Calculated properties

Compound  Space group  Case  Functional  Mean atomic volume [A^3/atom]  observed
Cr2ScAgO7  C2, No. 5  -  r²SCAN+U  13.4  -
PaSr2Cs3O6  C2/m, No. 12  -  r2SCAN  20.5  -
Al3Ru4Nb  I4_1/amd, No. 141  -  PET-MAD-S 1.6 (machine-learned potential)  13.9  -
YAuSi  Immm  -  r2SCAN  20.6  YAuSi (P63mc): volume 20.03 Å³/atom (diffraction)
SnCa3Te4  Pm-3m, No. 221  -  PBEsol  31.4  -
HfTeS  P3m1, No. 156  -  rev-vdW-DF2  26.1  -
VCu2LiSe4  P-42m, No. 111  -  r²SCAN+SOC  23.8  -
Sr2SnSbSe5  Cmc21  -  r²SCAN+rVV10  28.3  -
Cu3SbTe4  I-42m, No. 121  -  r²SCAN+rVV10  27.5  -
PtPd2Sc4  R-3m, No. 166  -  r2SCAN  19.7  -
RbCrF4  C2/c  -  r²SCAN+U  14.8  -
HfAuAg  I4mm  -  vdW-DF  19.6  -
Pd2V  Immm, No. 71  -1.6% [001] uniaxial strain  PET-MAD-S 1.6 (machine-learned potential)  14.0  unstrained Pd2V (Immm): volume 14.18 Å³/atom (diffraction)
La2Co2S5  Cmc21  -  HSE06+D3  19.8  -
ZnN2F2  P-3m1, No. 164  -  r²SCAN+rVV10  13.6  -
GaBr2I  P-1, No. 2  -  rVV10  34.6  -
IrCo4Y  P-6m2, No. 187  -  r2SCAN  14.7  -
GaBN2  P3m1, No. 156  -  r2SCAN  8.8  -
chalcopyrite MgGeP2  -  -  LDA  21.5  -
HfIn3  Fmmm  -  r2SCAN  22.1  -
NiPtHfSi2  I-4m2, No. 119  -  HSE06  14.6  -
Cu3PtMg2  R-3m, No. 166  -  MACE-MPA-0 (machine-learned potential)  15.1  -
BaCoCuP2  I-4m2  -  r2SCAN  18.7  -
TlAlPAs  P-4m2  -  LDA  24.3  -
Sc3SeP2  Immm, No. 71  -  MACE-MPA-0 (machine-learned potential)  19.2  -
pyrite-type MnSe2  -  -  PBE+U  23.2  volume 22.02 Å³/atom (diffraction)
Ba3GeO  P63/m  -  HSEsol  29.9  -
MnPbAgBr6  P312, No. 149  -  r²SCAN+U+rVV10  29.6  -
orthorhombic ZnGeN2  Pna2_1, No. 33  -  PBEsol  11.3  volume 11.40 Å³/atom (diffraction)
AgMg6La  R-3m, No. 166  -  r2SCAN  24.2  -
In4CdI6  P4/mnc, No. 128  -  HSEsol  35.0  volume 36.39 Å³/atom (diffraction)
TiCuBiO4  P2_1/c, No. 14  -  r²SCAN+rVV10  12.0  -